DFT results

Compound; Symmetry; Case; Theory; Remark; Highest Γ-point phonon frequency [cm-1]; experimental value
In3GaAs3Sb; Pmm2; -; PET-MAD-S 1.6 (machine-learned potential); without LO-TO splitting; 237; -
Ta2NiAl3; P63/mmc; -; HSE06 hybrid DFT; without LO-TO splitting; 552; -
BaW3O10; P21/c; -; r2SCANh; without LO-TO splitting; 1032; -
olivine-type MnCaGeO4; -; -; r2SCAN+U; without LO-TO splitting; 760; -
C40 VSi2; #180; ε_[11-20] = -2.4%, uniaxial; DFT (PBEsol); without LO-TO splitting; 432; -
MoHfO4; #13; -; r2SCAN meta-GGA; without LO-TO splitting; 783; -
C5H9NO3S; P1; at 1.5 GPa; HSE06+D3(BJ); without LO-TO splitting; 3526; C5H9NO3S (P1) at ambient pressure: highest zone-centre phonon 3390 cm⁻¹ (FTIR)
AgBaOH; P4/nmm; -; SevenNet-l3i5 (machine-learned potential); "doubtful: it relaxed to a cell whose proportions differ from the given one's by over 8%; without LO-TO splitting"; 860; -
LaPtGe2As; I4mm; -; DFT (PBEsol); without LO-TO splitting; 226; -
HgCd2MgTe4; #111; P = 3 GPa; HISS; without LO-TO splitting; 278; -
Zn3CdS2Se2; #38; -; PET-OMAD-S (machine-learned potential); without LO-TO splitting; 300; -
BBr3; #176; -; HSE06+D3; without LO-TO splitting; 815; -
Ga2CuAuO4; #187; -; MACE-MPA-0 (machine-learned potential); without LO-TO splitting; 638; -
cubic SnRuMn2; #216; using the Mn2FeSn cell parameters; PET-OMat-S (machine-learned potential); without LO-TO splitting; 264; -
NdPd2Si2; I4/mmm; -; r2SCAN meta-GGA; without LO-TO splitting; 394; -
cubic MgO2; -; ε_[001] = +3%, uniaxial; AM05; without LO-TO splitting; 906; -
ZnHgBeTe3; #44; -; MACE-MPA-0 (machine-learned potential); without LO-TO splitting; 465; -
BiTi2Hf2Sb; #107; -; DFT (PBEsol); without LO-TO splitting; 301; -
Zn2Si; Fm-3m; -; r2SCAN meta-GGA; without LO-TO splitting; 243; -
Al6Co5; #71; -; PET-OMat-S (machine-learned potential); without LO-TO splitting; 393; -
In2Ca5P6; #55; -; r2SCAN meta-GGA; without LO-TO splitting; 401; -
Sr2AlO4; I4/mmm; -; HSE12s; without LO-TO splitting; 616; -
PtZnF6; #148; -; r2SCAN meta-GGA; without LO-TO splitting; 619; -
InZr5; #65; -; HSE06 hybrid DFT; without LO-TO splitting; 189; -